Task: estimate the PBEsol+DMFT at 600 K with a fixed double counting result for CoRhO4 (space group P2/m) (double counting: fixed, kelvin: 600).
Answer: magnetic ions' share of the states at the poorer edge of the gap by DMFT, taken as 0 if there is no gap or a wide band sets it 0.0 %

Task: estimate the DFT (r2SCAN) result for MnOsO4 (space group Cmmm).
Answer: volume 10 Å³/atom

Q: What does MEAM (force field) give for rock-salt titanium nitride (space group Fm-3m) (-2.4% [110] uniaxial strain) (remark: without LO-TO splitting)?
A: The highest zone-center phonon is 570 cm-1.

Task: estimate the DFT-PBE result for cupric oxide (space group P42/m).
Answer: density 6.35 g/cm³, energy above competing phases 61 meV/atom, cohesive energy 3.83 eV/atom and states at Fermi level 0.59 per eV per atom
Measurements on CuO (C2/c) find a density of 6.45 g/cm³ (298 K) and a cohesive energy of 744.8 kJ/mol (298 K).

Task: estimate the an independent-particle absorption spectrum (r2SCAN, shifted to HSE06's gap) result for ScSCl (space group Pmmn).
Answer: birefringence at 589 nm 0.317, refractive index at 589 nm 2.31 and theoretical height of the onset of absorption above the band gap 0.30 eV

Q: What does DFT-PBEsol give for B3N2As (space group I-4m2)?
A: The volume is 8 Å³/atom.

Task: estimate the DFT (r2SCAN) result for calcium gallate (space group Fd-3m) (spin polarization neglected).
Answer: density 4.93 g/cm³ and cohesive energy 5.10 eV/atom

Q: What does DFT-PBE give for Zn2Pt3O8 (space group R-3m)?
A: The density is 8.93 g/cm³, the energy above competing phases is 71 meV/atom and the cohesive energy is 4.07 eV/atom.

Q: What does DFT-PBEsol give for rock-salt potassium chloride (space group Fm-3m)?
A: The bulk modulus is 19 GPa.
As measured, it has a bulk modulus of 17.35 GPa (NaCl structure, ultrasonic).

Task: estimate the RPBE result for α-titanium (space group P63/mmc) (under 3 GPa pressure).
Answer: volume 17 Å³/atom
Measurements on Ti (P63/mmc) at ambient pressure find a volume of 17.66 Å³/atom (diffraction).

Task: estimate the MACE-MPA-0 (machine-learned potential) result for a substitutional thallium impurity at the cadmium site (Tl_Cd) (next to 3 S and 1 Te) in ordered Cd0.5Mg0.25Zn0.25S0.75Te0.25 (space group Pm) (1-in-8 replacement).
Answer: substitution energy 1.2 eV

Task: estimate the MACE-MPA-0 (machine-learned potential) result for the (11-20) surface of AuInTe2 (space group P3m1) (9.1 Å thick film).
Answer: surface energy 0.2 J/m2

Q: What does rVV10 give for D022 titanium trialuminide (space group I4/mmm) (under 9 GPa pressure)?
A: The volume is 15 Å³/atom.

Task: estimate the DFT (r2SCAN) result for Cu2Fe5S8 (space group P-4m2).
Answer: formation energy -0.5 eV/atom

Task: estimate the DFT (r2SCAN) result for SrCd2Sb2 (space group P-3m1).
Answer: density-of-states mass of the electrons 0.35 mₑ, electron mass in the lightest direction 0.09 mₑ, electron mass in the heaviest direction 2.54 mₑ, electrons' distance to the next band at their edge 1.14 eV, density-of-states mass of the holes 0.58 mₑ and hole mass in the lightest direction 0.25 mₑ

Task: estimate the DFT-PBEsol result for boron nitride (space group F-43m) (under 12 GPa pressure).
Answer: volume 6 Å³/atom
In the lab, BN (F-43m) at ambient pressure shows a volume of 5.91 Å³/atom (diffraction).

Task: estimate the r2SCAN+rVV10 result for KLaTc2O6 (space group Pmma).
Answer: largest atomic moment 1.37 μB, magnetisation 0.00 T and lead of parallel spins over the best other order -395 meV per magnetic atom

Q: What does hybrid DFT (HSE06) give for RbLiPt (space group P63/mmc)?
A: The theoretical least direct gap is 1.22 eV.

Q: What does DFT (r2SCAN) give for Ca4Cu3Zn2P5 (space group P63/mmc)?
A: The density is 4.07 g/cm³, the energy above competing phases is 0 meV/atom and the cohesive energy is 3.79 eV/atom.

Q: What does DFT (r2SCAN) give for Ti5Ru6Sb3 (space group R3m) (wavelength: 633, thickness: 10)?
A: The chroma C* is 1, the share of sunlight that a flat surface absorbs is 47 %, the transmittance of daylight through a film 10 nm thick is 14 %, the width of the hyperbolic range of photon energy is 0.00 eV and the contrast of the reflectance between polarisations at 633 nm is 2 points.

Q: What does DFT-PBEsol give for Y2RhHg (space group Fm-3m)?
A: The volume is 22 Å³/atom.

Task: estimate the r2SCAN+rVV10 result for RbCaAs (space group P4/nmm).
Answer: theoretical least direct gap 2.03 eV

Task: estimate the DFT (r2SCAN) result for Na2S2O8 (space group P-1).
Answer: density 2.47 g/cm³, energy above competing phases 113 meV/atom and cohesive energy 4.06 eV/atom
Experimentally, Na2S2O8 (P-1) has a density of 2.4 g/cm³ (298 K).

Q: What does DFT (r2SCAN) give for CaRu2B2 (space group Fddd)?
A: The volume is 14 Å³/atom.